Calculated properties

When cubic aluminum nitride (space group F-43m, no. 216) is calculated with G0W0 from HSE06, the minimum direct G0W0 band gap (HSE06 starting point) is 6.59 eV and the G0W0 offset of the lowest direct gap above the band gap (HSE06 starting point) is 0.93 eV. When AlN (F-43m) is measured, the smallest direct gap is 5.93 eV (film, spectroscopic ellipsometry).